Computed values

compound; space group; case; observed; method; remark; result
monoclinic potassium hexachlorohafnate(IV); P21/c; -; -; r2SCAN+rVV10; -; "density of states effective mass for electrons 4.1 mₑ; effective conduction band density of states (300 K) 2.1e+20 cm⁻³; CB1–CB2 separation 0.00 eV; m_h* 4.9 mₑ; hole DOS effective mass 11 mₑ; N_v at 300 K 9.7e+20 cm⁻³"
hexagonal Hf2PtAl3; P63/mmc; -; -; DFT-r2SCAN; -; "shear modulus G 99.8 GPa; E-modulus 246 GPa; Poisson ratio (ν) 0.23; calculated density 10.4 g/cm3; bulk modulus −V(∂P/∂V) 154 GPa; A^U 0.02"
BaAgBi; P63/mmc; -; volume 32.17 Å³/atom (293 K, diffraction); r2SCAN+rVV10; -; average volume per atom 32.7 Å^3/atom
orthorhombic V2Ni3Pt; Pmm2; -; -; DFT-r2SCAN; -; size of the spin moment per vanadium atom with spin-orbit interaction included 0.31 μ_B
paracelsian (barium aluminum silicate); -; -; -; DFT-r2SCAN; -; "bandgap pressure coefficient α_P 58.9 meV/GPa; computed band gap volume deformation potential -4.20 eV; computed a_V (lowest direct gap) -4.08 eV; bulk modulus −V(∂P/∂V) 71.2 GPa"
Gd2Ni12P7; P-6; -; -; DFT-r2SCAN; -; "saturation magnetisation μ_0M_s 0.001 T; Fermi-level spin polarization 0.0 %"
Cs3HIBr; P21/m; -; -; r2SCAN+rVV10; -; "electron effective mass along the b axis 0.50 mₑ; electron effective mass at 21° from [101] 0.65 mₑ; electron effective mass at 4° from [10−1] 1.2 mₑ"
α-Ga(111)/rhombohedral GeTe(11-20) interface; -; -; -; r2SCAN+rVV10 with HSE06 band edges; this method failed a lab check: a barrier's change between two metals on one substrate; Schottky barrier height for electrons 0.51 eV
Fr2WF6; Fm-3m; neutral Fr interstitial, 36-atom cell; -; revTPSS; doubtful: the average over energy may be far from the value at the Fermi level itself, and can even change the other way; density of states N(E) averaged over approximately E_F ± 0.4 eV 0.907 states/eV per atom
tetragonal TiPd2Pt9; P4/mmm; -; -; DFT-r2SCAN; -; "Ti 3d PDOS at E_F (states/eV/Ti atom) 0.29; Pd 4d PDOS at E_F (states/eV/Pd atom) 1.13; Pt 5d PDOS at E_F (states/eV/Pt atom) 1.15"
monoclinic CrPaTe4; C2/m; -; -; r2SCAN+rVV10; -; "hole effective mass m_h* at 20° from the (100) normal 0.85 mₑ; hole effective mass along b 1.4 mₑ; effective mass of holes at 20° to the c-axis 1.9 mₑ"
Ba2CaUO6; C2/m; V on U's site; -; DFT-HSE06; -; "transition level ε(+2/+1) measured from the VBM 0.81 eV; transition level ε(+2/+1) measured down from the CBM 3.30 eV; transition level ε(+1/-1) measured from the VBM 1.58 eV; transition level ε(+1/-1) measured down from the CBM 2.53 eV"
monoclinic ordered MgTa2Se1.5S2.5; Pm; -; -; PET-MAD-S 1.6+D3(BJ) (machine-learned potential); -; "Hill-averaged shear modulus G_H 54.47 GPa; Young's modulus E in the Hill approximation 133.9 GPa; ω_max(Γ) of the simulation cell 401.6 cm-1; alloy formation enthalpy from the Pnnm parent compounds MgTa2S4 and MgTa2Se4 18.84 meV per atom; VRH Poisson's ratio 0.230; longitudinal wave velocity of the polycrystalline aggregate 4.584 km s⁻¹"
tetragonal La5Zn; P4/mmm; -; -; DFT-r2SCAN; -; formation energy -0.13 eV atom⁻¹
rhombohedral CrPHS; R3m; -; -; r2SCAN+rVV10; -; average volume per atom 13.5 Å^3/atom
largely disordered Tl3Mg/a-Al2O3 interface, with 2 O/nm² at the interface; -; -; -; r2SCAN with HSE06 band edges; "a learned potential made the glass; doubtful"; Schottky barrier height for holes 4.177 eV